{"formula": "dittmarite-type KMgPO₄·H₂O", "xc": "DFT (r2SCAN)", "remark": "signs depend on the cell's orientation", "NLO coefficient d33 [pm/V]": 1.16, "NLO coefficient d31 [pm/V]": -0.37, "NLO coefficient d32 [pm/V]": -0.21}
{"formula": "Ba₆Sr₄La₂Cu₃O₆N₆", "sg": "No. 71", "xc": "DFT (PBEsol)", "theoretical density [g cm⁻³]": 5.89, "signed distance to the hull of all other phases (positive above) [meV atom⁻¹]": 50, "electronic DOS g(EF) [per eV per atom]": 0.29}
{"formula": "Li₄Ni₃Ti₂O₉", "sg": "No. 12", "xc": "DFT (r2SCAN)", "remark": "the magnetic order is undecided", "magnetic moment per atom [μB/atom]": 0.33}
{"formula": "LaGaSe2", "sg": "P21/m", "xc": "DFT (r2SCAN)", "remark": "without LO-TO splitting", "maximum zone-center phonon frequency (no LO-TO splitting) [cm-1]": 227}
{"formula": "ordered ZnSe₀.₇₅S₀.₂₅", "sg": "No. 160", "xc": "DFT (r2SCAN)", "remark": "signs depend on the cell's orientation", "d15 [pC/N]": -0.4, "d22 [pC/N]": 0.2, "d31 [pC/N]": -0.2, "d33 [pC/N]": 0.5}
{"formula": "Rb₂NaUCl₈", "sg": "No. 10", "xc": "r2SCAN+U", "electron effective mass [m_e]": 24.00}
{"formula": "Ag₂CdSiSe₃Te", "sg": "No. 8", "xc": "DFT (r2SCAN)", "atomic volume [Å3/atom]": 27.0}
{"formula": "ZrS₃", "sg": "No. 11", "case": "+2% [100] uniaxial strain", "xc": "GFN1-xTB (tight binding)", "remark": "doubtful: it relaxed to a cell whose proportions differ from the given one's by over 8%", "lowest optical phonon frequency at Γ (imaginary shown as negative) [cm-1]": 77.66}
{"formula": "CdV₂O₄", "sg": "No. 88", "xc": "hybrid DFT (HSE06)", "max abs(m) in V atomic spheres [Bohr magnetons]": 1.55, "expt.": "CdV2O4 (I41/amd): ordered moment = 1.19 μB (powder, for V)"}
{"formula": "W2IrB2", "sg": "P4/mbm", "xc": "DFT (r2SCAN)", "remark": "metallic, and in good metals electrons carry most of the heat", "bulk modulus divided by modulus of rigidity": 1.69, "P-wave velocity VP [km/s]": 6.13, "transverse sound velocity [km/s]": 3.52, "average sound speed v_avg [km/s]": 3.91, "Debye temperature TD [K]": 519, "minimal lattice thermal conductivity (k_min) [W/(m·K)]": 1.5}
{"formula": "Zr₇Ag", "sg": "No. 225", "xc": "DFT (r2SCAN)", "bare Drude plasma energy [eV]": 4.34, "lowest plasmon excitation energy [eV]": 15.85, "negative of the ratio of the real to the imaginary part of the permittivity at 633 nm": 0.75, "solar absorptance αs (opaque) [%]": 32, "visible light transmission (VLT) through a 10 nm film [%]": 28, "mean ε2 over 800–2500 nm (interband only, no Drude term)": 54}
{"formula": "a-As₅₀Sb₅Se₃₀Sn₁₅", "xc": "r2SCAN+rVV10", "remark": "a learned potential made the glass; its conductivities tend to be high", "Cahill-Pohl minimum thermal conductivity at room temperature [W/(m·K)]": 0.33, "Cahill–Pohl κ_min in the high-temperature limit [W/(m·K)]": 0.33, "longitudinal speed of sound [km/s]": 2.62, "transverse acoustic velocity [km/s]": 1.40}
{"formula": "Ir3PdGe4", "sg": "Pm", "xc": "DFT (r2SCAN)", "remark": "metallic, and in good metals electrons carry most of the heat", "bulk modulus divided by modulus of rigidity": 2.36, "P-wave velocity VP [km/s]": 4.64, "transverse sound velocity [km/s]": 2.42, "average sound speed v_avg [km/s]": 2.70, "Debye temperature TD [K]": 321, "minimal lattice thermal conductivity (k_min) [W/(m·K)]": 0.84}
{"formula": "rhombohedral DyOF", "case": "N_O center, in the growth limit that most favours this defect", "xc": "r2SCAN with HSE06 band edges", "remark": "further charges may be stable", "defect formation energy with EF halfway between the VBM and CBM [eV]": 1.38}
{"formula": "AgCd2InS4", "sg": "Pmn21", "xc": "r2SCAN+rVV10", "theoretical density [g cm⁻³]": 4.84, "atomisation energy per atom [eV/atom]": 3.27}
{"formula": "ordered Sr₀.₅Ca₀.₅GaSi", "sg": "No. 194", "xc": "DFT (r2SCAN)", "resistivity × MFP, worst axis [×10⁻¹⁶ Ω m²]": 24.6}
{"formula": "C11H17N5S2", "sg": "P-1", "xc": "r2SCAN+rVV10", "energy above the convex hull [meV atom⁻¹]": 237, "atomisation energy per atom [eV/atom]": 4.44, "theoretical density [g cm⁻³]": 1.42}
{"formula": "hexagonal MnFeGe", "xc": "DFT (r2SCAN)", "magnetization [T]": 1.68, "spin polarisation at the Fermi level [%]": -37}
{"formula": "TiTaNb₂", "sg": "No. 123", "xc": "DFT (r2SCAN)", "hyperbolic bandwidth [eV]": 0.00, "mean ε2 over 800–2500 nm (interband only, no Drude term)": 32}
{"formula": "C7H6MnN4O2", "sg": "P21/c", "xc": "r2SCAN+rVV10", "2p orbital population per N atom (occupied states)": 3.5, "centre of gravity of the occupied N 2p states with respect to the top of the valence band [eV]": -6.21, "1s orbital population per H atom (occupied states)": 0.6, "centre of gravity of the occupied H 1s states with respect to the top of the valence band [eV]": -7.07}
{"formula": "Ba2Mg2Pd", "sg": "C2/c", "xc": "DFT (r2SCAN)", "optical reflectivity R at 450 nm [%]": 48, "optical reflectivity R at 550 nm [%]": 55, "optical reflectivity R at 633 nm [%]": 58, "optical reflectivity R at 650 nm [%]": 58}
{"formula": "RbKO", "sg": "No. 216", "xc": "PET-OMat-S (machine-learned potential)", "longitudinal sound velocity vl (polycrystalline) [km/s]": 3.637, "vt (polycrystal) [km/s]": 1.933, "θD from elastic constants [K]": 220.2}
{"formula": "Sr₂CaMg₃", "sg": "No. 123", "xc": "DFT (r2SCAN)", "second-order elastic constant C11 [GPa]": 28.6, "second-order elastic constant C12 [GPa]": 19.7, "second-order elastic constant C13 [GPa]": 18.5, "second-order elastic constant C33 [GPa]": 30.3, "second-order elastic constant C44 [GPa]": 22.3, "second-order elastic constant C66 [GPa]": 23.1}
{"formula": "Sr₂FeTaO₆", "sg": "No. 12", "xc": "r2SCAN+rVV10", "max. atomic moment [Bohr magnetons]": 3.94, "magnetization [T]": 0.00, "energy of the lowest non-ferromagnetic order relative to the ferromagnetic state [meV per magnetic atom]": -31}
{"formula": "Cm₄BCl₅", "sg": "No. 12", "xc": "r2SCAN+rVV10", "formation energy with SOC [eV/atom]": -1.815, "D(EF) with spin-orbit interaction [per eV per atom]": 0.08}
{"formula": "Ni₆Pd₂Sn₃Sb", "sg": "No. 25", "case": "+1% [001] uniaxial strain", "xc": "DFT (PBEsol)", "atomic volume [Å3/atom]": 15.9}
{"formula": "CaAl₄O₇", "sg": "No. 31", "xc": "DFT (r2SCAN)", "energy above the convex hull [meV atom⁻¹]": 113, "atomisation energy per atom [eV/atom]": 6.23, "theoretical density [g cm⁻³]": 2.71, "expt.": "CaAl4O7 (monoclinic, C2/c): density = 2.91 g/cm³"}
{"formula": "perovskite YScO₃", "xc": "DFT (r2SCAN)", "dominant Raman mode frequency [cm-1]": 449, "percent area of the most intense Raman band": 13, "differential Raman cross section per unit volume of the strongest line [×10⁻⁹ per cm per sr]": 45, "total Raman scattering efficiency [×10⁻⁹ per cm per sr]": 340, "average ion-clamped dielectric constant": 4.35}
{"formula": "InAl4PSb4", "sg": "I-4", "xc": "M05", "theoretical Eg (direct) [eV]": 2.594}
{"formula": "SnV3O8", "sg": "P1", "xc": "r2SCAN+U", "shear modulus μ [GPa]": 99, "elastic modulus (E) [GPa]": 257}
{"formula": "C₅H₅N₅O", "sg": "No. 14", "xc": "r2SCAN+rVV10", "⟨q_Bader⟩(C) [e]": 1.02, "⟨q_Bader⟩(H) [e]": 0.37, "⟨q_Bader⟩(O) [e]": -1.26, "⟨q_Bader⟩(N) [e]": -1.14}
{"formula": "Sc₂Pt₃Zn₂", "sg": "No. 12", "xc": "DFT (r2SCAN)", "electric field gradient (EFG) Vzz at scandium nuclei [×10²¹ V/m²]": 3.99, "electric field gradient asymmetry η at the scandium nucleus": 0.29, "unsigned quadrupole coupling constant (QCC) of Sc [MHz]": 21.2, "highest NQR transition frequency for Sc [MHz]": 4.51, "electric field gradient (EFG) Vzz at zinc nuclei [×10²¹ V/m²]": -6.68, "electric field gradient asymmetry η at the zinc nucleus": 0.41}